Simulation summary

Formula & Symmetry & Method & Result & observed \\
\hline
monoclinic BaPb2O2Te & P21/m & HSE & theoretical Eg^dir 2.30 eV; theoretical band gap in the presence of spin-orbit coupling 1.97 eV; theoretical minimum direct band gap with spin-orbit coupling 2.11 eV & - \\
triclinic C10H12CuN8O & P-1 & HSE & theoretical Eg^dir 3.23 eV & - \\
orthorhombic CsLi2Sb & Pmmn & HSE & theoretical Eg^dir 1.45 eV; theoretical band gap in the presence of spin-orbit coupling 1.39 eV; theoretical minimum direct band gap with spin-orbit coupling 1.39 eV & - \\
monoclinic Ca2LaBiO6 & P21/c & HSE & theoretical Eg^dir 3.94 eV; theoretical band gap in the presence of spin-orbit coupling 3.60 eV; theoretical minimum direct band gap with spin-orbit coupling 3.97 eV & - \\
trigonal silver thioaluminate & P3m1 & HSE & theoretical Eg^dir 2.94 eV; theoretical band gap in the presence of spin-orbit coupling 2.84 eV & AgAlS2 (I-42d): band gap 3.13 eV (single crystal, room-temperature gap); AgAlS2 (chalcopyrite, I-42d): band gap 3.13 eV \\
monoclinic lanthanum orthoniobate & P21/c & r2SCANh & theoretical Eg^dir 4.82 eV; crystal density 5.76 g/cm³; ΔE vs. competing phases 94 meV per atom & LaNbO4 (C2/c): optical gap 4.35 eV (from a fit that allows for excitons, at an unstated temperature, by diffuse reflectance, on a powder); LaNbO4 (monoclinic, C2/c): density 5.906 g/cm³ (powder, X-ray density, XRD unit cell) \\
ZnF2 & Pbcn & HSE & theoretical Eg^dir 6.30 eV & ZnF2 (P42/mnm): band gap 7.0 eV \\
orthorhombic LiTlPtO4 & Imma & HSE & theoretical Eg^dir 2.52 eV; theoretical band gap in the presence of spin-orbit coupling 2.51 eV; theoretical minimum direct band gap with spin-orbit coupling 2.51 eV & - \\